Measured properties

Task: give the experimental result for Zr6Co8Be15 (G phase, Mg6Cu16Si7 type, Fm-3m, 116 atoms per cell).
Answer: cell volume V 1370 Å³

Task: give the experimental result for Fe (α, bcc, Im-3m, 2 atoms per cell, 293 K).
Answer: cell volume V 23 Å³

Q: What cell volume V has been measured for SmBi (Fm-3m, 8 atoms per cell)?
A: 257 Å³.

Task: give the experimental result for CaTe (B1, Fm-3m, Z = 4).
Answer: cell volume V 258 Å³

Task: give the experimental result for BaNiS2 (tetragonal, P4/nmm, Z = 2, single crystal).
Answer: cell volume V 174 Å³

Q: What cell volume V has been measured for Be2SiO4 (phenakite, R-3, hexagonal axes, Z = 18)?
A: 1110 Å³.

Q: What cell volume V has been measured for ZnS (wurtzite, P63mc, Z = 2)?
A: 79 Å³.

Q: What cell volume V has been measured for ZnMn2O4 (hausmannite type, tetragonal, I41/amd, Z = 4, body-centred tetragonal cell)?
A: 302 Å³.